DFT results

monoclinic K2VCl4F2 (space group C2/m, #12) was studied in r2SCAN+U, where its antiferromagnetic transition temperature equals 1.4 K, its magnetic ordering temperature in the mean-field approximation equals 3.6 K, its paramagnetic Curie–Weiss temperature equals -1.8 K, its bandwidth of the spin-wave dispersion equals 2.4 meV and its maximum magnon propagation speed equals 1.5 km/s.
orthorhombic K5BiO (space group Immm, #71) was studied in r2SCAN+rVV10, where its energy above the convex hull equals 46 meV/atom, its cohesive energy equals 2.19 eV per atom, its ρ equals 2.96 g/cm^3 and its formation energy with SOC equals -0.758 eV per atom.
trigonal Se (space group P3121) (+1.6% biaxial strain in the (11-20) plane) was studied in HSE06+D3(BJ), where its computed energy band gap equals 1.46 eV. When unstrained Se (hexagonal selenium, P3121) is measured, the band gap is 1.8 eV (quoted experimental value).
Within DFT-HSE06, a N_O-As_Ge pair in argutite (GeO2) (remark: As_Ge–N_O(+4) has rearranged away from the named sites; As_Ge–N_O(+4) may not be converged) is found to have a binding energy (As_Ge[+] + N_O[3+] ⇌ (As_Ge-N_O)[4+], energy cost of separating the pair) of -0.25 eV.
Within HSE06+D3(BJ), trigonal Ta4Se3S5 (space group P3m1, #156) is found to have a computed energy band gap of 0.00 eV.
Within DFT-r2SCAN, crystalline Nb3Ir deposited on amorphous HfSiO4, with 7 O/nm² at the interface (remark: a learned potential made the glass) is found to have a vacuum work function of the separated metal slab of 4.889 eV and a W_sep (unrelaxed) of 2.127 J m⁻².
trigonal Ba3GdFe2O9 (space group P3m1, #156) was studied in r2SCAN+U, where its DOS effective mass m_d* of the conduction band equals 5.5 m_e, its conduction band effective density of states N_c at 300 K equals 3.3e+20 cm⁻³, its energy offset of the next same-spin conduction band equals 0.04 eV, its energy distance to the bottom of the conduction band of opposite spin equals 0.20 eV, its hole effective mass equals 2.7 m_e and its effective hole mass for density of states calculations equals 5.6 m_e.
Within r2SCAN+rVV10, orthorhombic K2BaSnSb2 (space group Pmc2_1, #26) is found to have a V/N of 37.5 Å3/atom.
Within DFT-r2SCAN, tetragonal NiRh4Pt3 (space group I4/mmm, #139) is found to have a DOS at E_F with SOC of 1.24 per eV per atom and a cohesive energy with SOC of 5.16 eV per atom.
triclinic AuSnPSe3 (space group P-1, #2) was studied in r2SCAN+rVV10, where its ΔE_f equals -0.15 eV per atom.
Within r2SCAN+rVV10, hexagonal CrSe2 (space group P6_3/mmc, #194) (at 600 K) is found to have a lattice thermal conductivity along the a axis within a single 100 nm grain of 12 W m⁻¹ K⁻¹, a lattice thermal conductivity along the b axis within a single 100 nm grain of 12 W m⁻¹ K⁻¹ and a κ_L ∥ c (within one 100 nm grain) of 0.79 W m⁻¹ K⁻¹.
Within r2SCAN+U, tetragonal Cs2NiSF6 (space group I4/mmm, #139) is found to have a separation of the two highest valence bands in the VBM spin channel of 0.00 eV.
Within r2SCAN+rVV10, monoclinic ScNpCl6 (space group C2/m, #12) is found to have an energy above the convex hull of 87 meV/atom, a cohesive energy of 4.56 eV per atom, a ρ of 3.74 g/cm^3 and a formation energy with SOC of -2.404 eV per atom.
Within DFT-r2SCAN, orthorhombic Cd5S3SeTe (space group Imm2, #44) is found to have an electron effective mass of 0.12 m_e.
Within mBJ, δ-Y2S3 (on the r2SCAN structure) is found to have a computed direct gap E_g^dir of 2.18 eV. Measurements on Y2S3 (P21/m) find a band gap of 2.58 eV (monoclinic).
Within DFT-r2SCAN, tetragonal Pr2MoC2 (space group P4_2/mnm, #136) is found to have a partial DOS of Pr 5d states at E_F per eV and Pr atom of 0.47, a partial DOS of Mo 4d states at E_F per eV and Mo atom of 0.86 and a partial DOS of C 2p states at E_F per eV and C atom of 0.15.
cubic Ba2Zr2Si3O12 (space group P2_13, #198) was studied in DFT-r2SCAN, where its V/N equals 14.5 Å3/atom.
Within SevenNet-l3i5 (machine-learned potential), cubic CrZn12 (space group Im-3, #204) (remark: not the ground state) is found to have a ΔE_f of 0.03 eV per atom.
Cs2YbMgBi2 (space group P-4m2) was studied in r2SCAN+rVV10, where its Pugh's ductility index (B/G) equals 2.05, its compressional wave velocity equals 2.30 km/s, its S-wave velocity V_S equals 1.25 km/s, its Debye velocity equals 1.40 km/s, its characteristic Debye temperature Θ equals 121 K and its κ_ph,min equals 0.23 W m⁻¹ K⁻¹.
A neutral Ru vacancy in Ru2Ge3 (space group P-4c2) (site 2a at 0 0 0.25, Ru-rich) was studied in DFT-r2SCAN, where its ΔE_f equals 2.61 eV.
orthorhombic Mg5In2 (space group Cmcm, #63) was studied in DFT-r2SCAN, where its unscreened free-electron (Drude) plasma energy equals 6.24 eV, its smallest principal value of unscreened ħω_p equals 5.02 eV, its lowest plasmon frequency equals 11.38 eV, its plasmonic figure of merit −ε′/ε″ at 633 nm equals 1.3, its solar absorptance at zero transmittance equals 19 % and its T_vis of a 10 nm film equals 14 %.
the orthorhombic Ta3Nb2B6(131) surface (space group Cmmm, #65) was studied in DFT-r2SCAN, where its work function equals 4.30 eV.
Within DFT-r2SCAN, hexagonal NiTe is found to have a ⟨V_Bader⟩(Ni) of 12.3 Å³ and a ⟨V_Bader⟩(Te) of 24.7 Å³.
BaZnPF (space group P4/nmm) was studied in DFT-r2SCAN, where its electric field gradient V_zz at Ba equals -1.06 ×10²¹ V/m², its asymmetry parameter η of the Ba EFG tensor equals 0.00, its magnitude of the Ba quadrupole coupling constant equals 6.03 MHz, its highest Ba NQR frequency equals 3.02 MHz, its electric field gradient V_zz at Zn equals -0.033 ×10²¹ V/m² and its asymmetry parameter η of the Zn EFG tensor equals 0.00.